Experimental results

By experiment, one obtains for Ba2Nd2Fe4O11 (Pmna, 38 atoms per cell, diffraction) a volume of the unit cell of 484.2 Å³.
By experiment, one obtains for SrCd2H16Br6O8 (P21212, Z = 2, 293 K, diffraction) a volume of the unit cell of 903.4 Å³.
Measurements on DyNiSn (Pnma, 12 atoms per cell, X-ray powder diffraction) yield a volume of the unit cell of 241.7 Å³.
Measurements on Ti3Ir (A15, Pm-3n, Z = 2) yield a volume of the unit cell of 125.9 Å³.
Measurements on Li2Pt (P6/mmm, Z = 1, powder X-ray diffraction) yield a volume of the unit cell of 40.47 Å³.
By experiment, one obtains for PbSe (Fm-3m, 8 atoms per cell, diffraction) a volume of the unit cell of 231.5 Å³.
By experiment, one obtains for CuH16C12Br2N4O2 (P-1, Z = 1, 130 K, diffraction) a volume of the unit cell of 387.9 Å³.
By experiment, one obtains for C10H6N2S3 (P21, Z = 2, 293 K, diffraction) a volume of the unit cell of 521.9 Å³.
By experiment, one obtains for Ag2MoO4 (cubic, Fd-3m, Z = 8) a volume of the unit cell of 798.9 Å³.
Measurements on La2W2O9 (P-1, Z = 2, 293 K, diffraction) yield a volume of the unit cell of 347.7 Å³.
By experiment, one obtains for C10H7Br5O (P-1, 46 atoms per cell, 293 K, diffraction) a volume of the unit cell of 672 Å³.
By experiment, one obtains for PbAu2 (Fd-3m, Z = 8, diffraction) a volume of the unit cell of 498.1 Å³.
Measurements on NaAlSi (anti-PbFCl type, P4/nmm, Z = 2, single crystal, single-crystal XRD) yield a volume of the unit cell of 125.1 Å³.
By experiment, one obtains for BN (wurtzite, P63mc, Z = 2, after annealing) a volume of the unit cell of 23.73 Å³.
Measurements on NaAl11O17 (D5_6, P63/mmc, Z = 2) yield a volume of the unit cell of 608.9 Å³.
By experiment, one obtains for PbTe (NaCl type (B1), Fm-3m, Z = 4) a volume of the unit cell of 267.1 Å³.
Measurements on ZnAl2Se4 (Fd-3m, Z = 8, diffraction) yield a volume of the unit cell of 1194 Å³.
By experiment, one obtains for LaFe4Cu3O12 (Im-3, 40 atoms per cell, 100 K, diffraction) a volume of the unit cell of 408.5 Å³.
By experiment, one obtains for Cs2NaCoF6 (R-3m, hexagonal axes, 60 atoms per cell, powder, X-ray diffraction) a volume of the unit cell of 1019 Å³.
By experiment, one obtains for CeRhC2 (tetragonal CeRhC2-type, P41, 16 atoms per cell, powder XRD) a volume of the unit cell of 236.6 Å³.
By experiment, one obtains for K2VO2F3 (Pnma, 32 atoms per cell, diffraction) a volume of the unit cell of 475 Å³.
By experiment, one obtains for CaMg2 (hexagonal, P63/mmc, Z = 4, phase in as-cast multiphase Mg-Ca-Mn-Zr-Y alloy, XRD) a volume of the unit cell of 340.2 Å³.
By experiment, one obtains for Sn2Ta2O7 (pyrochlore, Fd-3m, Z = 8, powder) a volume of the unit cell of 1149 Å³.
Measurements on CsTiAsO5 (Pna21, Z = 8, diffraction) yield a volume of the unit cell of 989 Å³.
By experiment, one obtains for LiI (rock salt, Fm-3m, Z = 4) a volume of the unit cell of 217.1 Å³.
By experiment, one obtains for YTlPd (P-62m, Z = 3, diffraction) a volume of the unit cell of 195 Å³.
Measurements on BH4C6O2F3 (P21/c, Z = 4, 100 K, diffraction) yield a volume of the unit cell of 646.2 Å³.
Measurements on Nb3Au (Pm-3n, 8 atoms per cell, diffraction) yield a volume of the unit cell of 140.4 Å³.
By experiment, one obtains for MnSi (P213, Z = 4) a volume of the unit cell of 94.81 Å³.
Measurements on Fe3B (tetragonal, I-4, 32 atoms per cell) yield a volume of the unit cell of 324.5 Å³.
By experiment, one obtains for SrFeAsF (tetragonal ZrCuSiAs type, P4/nmm, Z = 2, 240 K, neutron powder diffraction) a volume of the unit cell of 143.4 Å³.
Measurements on C9H7BrN2O4 (P21, 46 atoms per cell, 296 K, diffraction) yield a volume of the unit cell of 523.8 Å³.